Calculated properties

GaAl2As3 (Imm2)
functional: GFN1-xTB (tight binding)
mean atomic volume: 22.4 Å³ per atom

RbYbBr$_{3}$ (Pnma, orthorhombic)
functional: r2SCAN meta-GGA
mean atomic volume: 35.1 Å³ per atom

cubic SrCl$_{2}$, under biaxial strain of +2% in the (001) plane
functional: PET-OMat-S (machine-learned potential)
mean atomic volume: 30.0 Å³ per atom
observed: unstrained SrCl2 (Fm-3m): volume 28.30 Å³/atom (diffraction)

RuP$_{4}$ (P2$_{1}$/c, monoclinic)
functional: r2SCAN+rVV10
mean atomic volume: 15.6 Å³ per atom
observed: RuP4 (P-1): volume 15.44 Å³/atom (diffraction)

Cs$_{2}$AlF$_{7}$ (Cmmm, orthorhombic)
functional: r2SCAN meta-GGA
mean atomic volume: 17.2 Å³ per atom

lucabindiite (KAs$_{4}$O$_{6}$Cl)
functional: r2SCAN meta-GGA
mean atomic volume: 17.8 Å³ per atom
observed: volume 17.68 Å³/atom (diffraction)

α-KNO$_{3}$
functional: r2SCAN meta-GGA
mean atomic volume: 15.5 Å³ per atom
observed: volume 15.96 Å³/atom (298 K, diffraction)

WS$_{3}$ (P2$_{1}$/m, monoclinic)
functional: r2SCAN+rVV10
mean atomic volume: 19.7 Å³ per atom

SrB$_{6}$ (Pm-3m, cubic)
functional: DFT (PBEsol)
mean atomic volume: 10.4 Å³ per atom

cubic ZrAl$_{3}$
functional: revTPSS
mean atomic volume: 16.9 Å³ per atom
observed: ZrAl3 (I4/mmm): volume 17.28 Å³/atom (diffraction)

ZnSe, under biaxial strain of +2% in the (111) plane
functional: DFT (PBE)
mean atomic volume: 24.3 Å³ per atom
observed: unstrained ZnSe (F-43m): volume 22.55 Å³/atom (diffraction)

MgZnSe2 (R3m)
functional: DFT-LDA
mean atomic volume: 24.0 Å³ per atom

MnAlSi (P4mm, tetragonal)
functional: DFT (PBE)
mean atomic volume: 12.3 Å³ per atom

LiFe$_{4}$ScO$_{8}$ (R3m, rhombohedral)
functional: r2SCAN meta-GGA
mean atomic volume: 10.8 Å³ per atom

LiHgAs (F-43m)
functional: PET-OMat-S (machine-learned potential)
mean atomic volume: 21.8 Å³ per atom

Si
functional: GFN1-xTB (tight binding)
mean atomic volume: 22.0 Å³ per atom
observed: volume 20.02 Å³/atom (diffraction)

calcite LuBO$_{3}$ (R-3c, rhombohedral)
functional: HSE06 hybrid DFT
mean atomic volume: 11.4 Å³ per atom
observed: volume 11.31 Å³/atom (diffraction)

B2 NiAl
functional: LAK
mean atomic volume: 12.0 Å³ per atom
observed: volume 11.96 Å³/atom (diffraction)

WMoB2 (Amm2)
functional: r2SCAN meta-GGA
mean atomic volume: 10.3 Å³ per atom

ordered Cs$_{0.5}$Rb$_{0.5}$Au (Pmmn, orthorhombic)
functional: DFT (PBE)
mean atomic volume: 48.2 Å³ per atom

KNiSe2 (R-3m)
functional: r2SCAN+rVV10
mean atomic volume: 21.9 Å³ per atom

MoTiC$_{2}$ (P-3m1, trigonal)
functional: r2SCAN meta-GGA
mean atomic volume: 10.7 Å³ per atom

NaAcTc$_{2}$O$_{6}$ (Pmn2$_{1}$, orthorhombic)
functional: r2SCAN+rVV10
mean atomic volume: 12.2 Å³ per atom

B1 BeO
functional: PBE+D3(BJ)
mean atomic volume: 5.9 Å³ per atom
observed: BeO (P63mc): volume 6.90 Å³/atom (diffraction)

Pt$_{2}$CuZn (P4/mmm, tetragonal)
functional: r2SCAN meta-GGA
mean atomic volume: 13.8 Å³ per atom

Li$_{2}$SiAs$_{2}$ (Ibam, orthorhombic)
functional: r2SCAN meta-GGA
mean atomic volume: 20.0 Å³ per atom

SrNiZnSi2 (I-4m2)
functional: DFT (PBEsol)
mean atomic volume: 16.9 Å³ per atom

Y$_{3}$Zn$_{6}$Ga$_{5}$ (Immm, orthorhombic)
functional: r2SCAN meta-GGA
mean atomic volume: 17.8 Å³ per atom

WIr$_{2}$Cu (P4/mmm, tetragonal)
functional: PET-MAD-S 1.6 (machine-learned potential)
mean atomic volume: 14.0 Å³ per atom

Os$_{2}$VGa (I4/mmm, tetragonal)
functional: r2SCAN meta-GGA
mean atomic volume: 13.6 Å³ per atom

zinc-blende AlP (F-43m, cubic)
functional: PET-MAD-S 1.6 (machine-learned potential)
mean atomic volume: 20.5 Å³ per atom

InGaSeTe (P3m1)
functional: PBE+D3(BJ)
mean atomic volume: 29.4 Å³ per atom